Computed values

Within DFT (r2SCAN), La2HfPt4Si3 in P-4m2 is found to have an orbital-resolved DOS at EF for La 5d (eV⁻¹ per La atom) of 0.73, an orbital-resolved DOS at EF for La 4f (eV⁻¹ per La atom) of 0.11, an orbital-resolved DOS at EF for Hf 5d (eV⁻¹ per Hf atom) of 1.05, an orbital-resolved DOS at EF for Pt 5d (eV⁻¹ per Pt atom) of 0.26 and an orbital-resolved DOS at EF for Si 3p (eV⁻¹ per Si atom) of 0.33.
Within rSCAN, CdZn3S4 in P-4m2 is found to have a calculated energy gap of 2.16 eV. In experiments on Cd0.25Zn0.75S (alloy, P63mc), the band gap is 3.2 eV (film, optical absorption).
V6MnFe5 in Immm was studied in DFT (r2SCAN), where its number of electrons in occupied 3d states per V atom equals 3.9, its occupied V 3d band centre relative to EF equals -2.34 eV, its number of electrons in occupied 3d states per Mn atom equals 5.8, its occupied Mn 3d band centre relative to EF equals -2.77 eV, its number of electrons in occupied 3d states per Fe atom equals 6.7 and its occupied Fe 3d band centre relative to EF equals -3.22 eV.
CaFe2O(BO3)2 in R32 was studied in r2SCAN+U shifted to the HSE06 gap, where its direct absorption edge (α = 1 μm⁻¹) equals 4.52 eV, its calculated blueshift of the absorption onset from the bandgap equals 0.03 eV, its direct absorption edge (α = 10 μm⁻¹) equals 4.85 eV, its direct absorption coefficient at 589 nm equals 0.00 per μm and its η_max of an ideal 0.5 μm thick solar cell (direct transitions only) equals 0.0 %.
Within DFT (r2SCAN), PbPa2NpO8 in I-4m2 is found to have an average volume per atom of 13.7 A^3/atom.
Within DFT (r2SCAN), pyrochlore Yb2Ti2O7 is found to have an average volume per atom of 11.4 A^3/atom. In the lab, it shows a volume of 11.48 Å³/atom (293 K, diffraction).
Within DFT (r2SCAN), CaZnO2 in Pna21 is found to have an energy above the convex hull of 91 meV per atom, an E_coh per atom of 4.65 eV per atom and a theoretical density of 4.04 g/cm^3.
La4YSn3 in I4/mcm was studied in DFT (r2SCAN), where its shortest Y–Sn distance equals 3.19 angstrom, its dNN(Sn–Sn) equals 3.20 angstrom and its shortest La–Sn distance equals 3.37 angstrom.
Within hybrid DFT (HSE06), a substitutional P impurity at the As site (next to 4 Ga) in InGaAsSb in P-4m2 (1 in 8) is found to have a calculated maximum gap around the Fermi energy of 0.268 eV and a calculated E_gap (HOMO-LUMO) of 0.268 eV.
Within r2SCAN+U, KCoCrF6 in P-1 is found to have an enthalpy of formation of -2.84 eV per atom.
Y2GeNbN5 in Cmc21 was studied in HSE06 + spin-orbit coupling, where its S_undoped(600 K) with DOS scattering equals -612 uV/K and its S_undoped(900 K) with DOS scattering equals -479 uV/K.
A dilute Au dopant in HfMn6Sn6 in P6/mmm was studied in DFT (r2SCAN) (remark: it replaces Sn), where its dissolution energy at saturation equals 0.82 eV and its solute-induced volume change equals 0.9 Å³ per solute atom.
Within r2SCAN+U+rVV10, V2OCl4 in C2/m is found to have a theoretical density of 3.07 g/cm^3 and a signed distance to the hull of all other phases (positive above) of 8 meV per atom.
Within hybrid DFT (HSE06), Li4SnTe4 in Aea2 is found to have a calculated energy gap of 1.98 eV.
RbDy2Ag3Te5 in Cmcm was studied in DFT (r2SCAN), where its shear modulus G equals 18 GPa and its elastic modulus equals 47 GPa.
RhPtAuIn in F-43m was studied in DFT (r2SCAN), where its calculated energy gap including spin-orbit interaction equals 0.00 eV.
Within HSE06 + spin-orbit coupling, In0.6875Ga0.3125P/InP on InP(001) is found to have a conduction band lineup (InP measured from In0.6875Ga0.3125P) of -0.0749 eV, a valence band lineup (In0.6875Ga0.3125P measured from InP) of 0.130 eV, a calculated band gap of In0.6875Ga0.3125P of 1.33 eV and a calculated band gap of InP of 1.38 eV.
Within r2SCAN+rVV10, C16H12BF4FeNO2 in P-1 is found to have a mean Bader effective charge QB of N of -1.30 e, a mean Bader effective charge QB of H of 0.11 e, a mean Bader effective charge QB of Fe of 0.99 e, a mean Bader effective charge QB of B of 2.52 e, a mean Bader effective charge QB of C of 0.14 e and a mean Bader effective charge QB of O of -1.19 e.
Within HISS, Sn2Si2CGe3 in Pmm2 (remark: without LO-TO splitting) is found to have a highest optical phonon frequency at Γ of 545 1/cm.
BaSrSeS in R3m was studied in r2SCAN+rVV10, where its number of electrons in occupied 5p states per Ba atom equals 6.0, its centroid of the occupied Ba 5p PDOS (E_VBM = 0) equals -11.81 eV, its number of electrons in occupied 4p states per Se atom equals 5.5, its centroid of the occupied Se 4p PDOS (E_VBM = 0) equals -0.86 eV, its number of electrons in occupied 3p states per S atom equals 5.5 and its centroid of the occupied S 3p PDOS (E_VBM = 0) equals -1.15 eV.
Within DFT (r2SCAN), Sc2ZrIn3 in P4/mmm is found to have a maximum sphere-projected spin moment of 0.41 Bohr magnetons.
C2H3CuN4 in P21/c was studied in r2SCAN and r2SCAN+rVV10, where its static k value equals 4.4.
FePd4ZnGa2 in P4/mmm was studied in DFT (r2SCAN), where its ħω_p equals 4.84 eV, its r.m.s. Fermi speed equals 5.70 ×10⁵ m/s, its resistivity–mean free path product (ρλ) equals 13.2 ×10⁻¹⁶ Ω m², its ωp,min equals 3.21 eV, its ħω_p (max) equals 5.48 eV and its electrical resistivity times electron mean free path (ρ·λ) for transport along the best axis equals 10.9 ×10⁻¹⁶ Ω m².
Within DFT (r2SCAN), GeTa2O6 in Cc is found to have an elastic stiffness constant C46 of 14.6 GPa.
Within HISS+SOC, Cs2K4I5Br in Amm2 (+3.6% shear strain between [001] and [010]) is found to have a calculated minimum direct band gap of 4.830 eV, a hole conductivity effective mass (directional harmonic mean) of 1.032 m₀, a total energy per atom referenced to zero strain of 0.493 meV per atom and a shear stress component of 0.107 GPa.
Within r2SCAN+rVV10, the 121Sb Mössbauer spectrum of rhombohedral Sb2Se3 is found to have a δ(Sb) relative to InSb of -7.25 mm/s, an e²qQ for Sb of 0.39 mm/s, an antimony electric field gradient (Vzz) of -0.90 ×10²¹ V/m² and a quadrupole asymmetry parameter for antimony of 0.00.
Rb3Ac2US6 in C2/m was studied in r2SCAN+rVV10, where its calculated min. direct gap equals 0.34 eV and its calculated energy gap including spin-orbit interaction equals 0.26 eV.
Within DFT (r2SCAN), Th3SnC in Cmcm is found to have a tin electric field gradient (Vzz) of -6.29 ×10²¹ V/m², a quadrupole asymmetry parameter for tin of 0.24, a carbon electric field gradient (Vzz) of -0.44 ×10²¹ V/m² and a quadrupole asymmetry parameter for carbon of 0.78.
BeHg3S4 in P-43m was studied in hybrid DFT (HSE06), where its calculated minimum direct band gap equals 1.529 eV and its hole conductivity effective mass (directional harmonic mean) equals 0.855 m₀.
A substitutional C impurity at the As site in Na3As in P63/mmc (in the growth that favours it most) was studied in r2SCAN with HSE06 band edges, where its defect formation energy with EF halfway between the VBM and CBM equals 3.47 eV.
Within r2SCAN+rVV10, K3Bi2InS6 in C2/m is found to have a valence-band separation Ev1 − Ev2 of 0.11 eV.
Within r2SCAN+rVV10, the Bi (01-12)–monolayer PtS2 interface is found to have an unrelaxed W_sep of 0.380 J/m2 and a WF of the contact of 4.199 eV.